crystal	space group	system	expt.	method	direction-averaged CLTE at room temperature [ppm/K]	overall Grueneisen parameter (T = 300 K)	constant-pressure heat capacity at room temperature [J/(mol K)]	standard entropy at 298.15 K [J/(mol K)]
silver aluminum telluride (AgAlTe2)	I-42d, tetragonal	-	-	PET-OMAD-S (machine-learned potential)	5.833	0.636	94.76	167.52
LaY3S4	Pm-3m, cubic	-	-	GGA-PBEsol	11.10	1.839	189.60	247.36
wakefieldite (yttrium orthovanadate) (YVO4)	-	-	linear thermal expansion coefficient 7.3 10⁻⁶/K, heat capacity 115 J/(mol K) (zircon, 298 K)	GGA-PBEsol	3.804	0.662	111.78	115.56
rock-salt lithium hydride (LiH)	-	at 20 GPa	LiH (Fm-3m) at ambient pressure: heat capacity 6.68 cal/(mol K) (298 K), standard entropy 20.08 J/(mol K) (298.15 K); LiH (NaCl type, Fm-3m) at ambient pressure: linear thermal expansion coefficient 35.2 10⁻⁶/K (293 K, true coefficient, dilatometry)	PET-OMAD-S (machine-learned potential)	-2.806	-0.428	18.888	9.986
rock-salt LiBr	Fm-3m	-	linear thermal expansion coefficient 50 10⁻⁶/K (NaCl type), Grüneisen parameter 1.7 (298.15 K, thermodynamic), heat capacity 11.69 cal/(mol K) (298 K), standard entropy 74.27 J/(mol K) (298.15 K)	GGA-PBEsol	43.88	1.928	50.70	72.06
Si4GeC3	P-43m, cubic	-	-	PET-OMAD-S (machine-learned potential)	1.949	0.418	135.20	110.00
rock-salt potassium chloride (KCl)	Fm-3m, cubic	-	linear thermal expansion coefficient 36.5 10⁻⁶/K (rocksalt), Grüneisen parameter 1.54 (298 K, from expansion), heat capacity 51.3 J/(mol K) (298 K), standard entropy 82.68 J/(mol K) (298 K)	DFT-LDA	28.73	1.512	50.06	77.40
face-centered cubic platinum (Pt)	-	-	linear thermal expansion coefficient 8.9 10⁻⁶/K (99.9% pure), Grüneisen parameter 2.54 (fcc), heat capacity 25.9 J/(mol K) (298.15 K, evaluated compilation), standard entropy 9.95 cal/(mol K) (Ag type (fcc), 298 K)	PET-OMAD-S (machine-learned potential)	9.477	2.800	24.75	40.34
ordered Al0.75Ga0.25P	P-43m, cubic	-	-	PET-OMAD-S (machine-learned potential)	3.293	0.472	42.10	45.78
diamond-cubic germanium (Ge)	Fd-3m, cubic	at 4.5 GPa	Ge (Fd-3m) at ambient pressure: Grüneisen parameter 0.72 (at normal volume (V/V0 = 1)), heat capacity 22.5 J/(mol K) (historical 1886 measurement), standard entropy 31.1 J/(mol K) (298.15 K, evaluated compilation); Ge (diamond cubic, Fd-3m) at ambient pressure: linear thermal expansion coefficient 6 10⁻⁶/K (300 K)	PET-OMAD-S (machine-learned potential)	3.594	0.511	22.95	32.02
zinc-blende indium antimonide (InSb)	-	-	linear thermal expansion coefficient 5.04 10⁻⁶/K (I, single crystal, 300 K), Grüneisen parameter 0.8, heat capacity 49.5 J/(mol K) (298.15 K), standard entropy 86.2 J/(mol K) (298.15 K, evaluated compilation)	GGA-PBEsol	5.130	0.568	48.48	88.92
Ca3Ga3Sn2GeH3	R3, rhombohedral	-	-	PET-OMAD-S (machine-learned potential)	19.23	1.449	246.8	361.9